Computed values

When Hf2MoPt (Fm-3m) is calculated with r²SCAN (remark: without LO-TO splitting), the top optical phonon is 200 cm-1.
We ran r²SCAN on Cd₂Sn₂ZnSe₅ (R3m, rhombohedral) (remark: without LO-TO splitting) and found that its top optical phonon is 204 cm-1.
When HgMn3STe3 (Amm2) is calculated with r²SCAN (remark: not the ground state; without LO-TO splitting), the top optical phonon is 282 cm-1.
We ran HSE on Ag2ZnSiO4 (Pc) (+0.5% uniaxial strain along [001]) (remark: without LO-TO splitting) and found that its top optical phonon is 930 cm-1.
When OsGa₃ (P4₂/mnm, tetragonal) (at 9 GPa) is calculated with r²SCAN (remark: without LO-TO splitting), the top optical phonon is 337 cm-1.
We ran GGA-PBEsol on wurtzite ZnTe (+1.12% shear strain between [1-100] and [11-20]) (remark: without LO-TO splitting) and found that its top optical phonon is 184 cm-1. As measured, unstrained ZnTe (F-43m) has a highest zone-centre phonon of 176.8 cm⁻¹ (inelastic neutron scattering at room temperature).
When KAg₂VO₄ (I-42m, tetragonal) (at 2.5 GPa) is calculated with GGA-PBEsol (remark: without LO-TO splitting), the top optical phonon is 767 cm-1.
We ran r²SCAN+rVV10 on BaErAgSe₃ (Cmcm, orthorhombic) (remark: without LO-TO splitting) and found that its top optical phonon is 185 cm-1.
We ran SevenNet-l3i5 (machine-learned potential) on Sr2CdO3 (Imm2) (remark: without LO-TO splitting) and found that its top optical phonon is 437 cm-1.
When ZnBe3Se4 (P-43m) is calculated with r²SCAN (remark: without LO-TO splitting), the top optical phonon is 552 cm-1.
When Ba₂CN₂Br₂ (C2/m, monoclinic) is calculated with r²SCAN (remark: without LO-TO splitting), the top optical phonon is 2002 cm-1.
We ran r²SCAN+rVV10 on ZrNBr (Pmmn, orthorhombic) (remark: without LO-TO splitting) and found that its top optical phonon is 656 cm-1.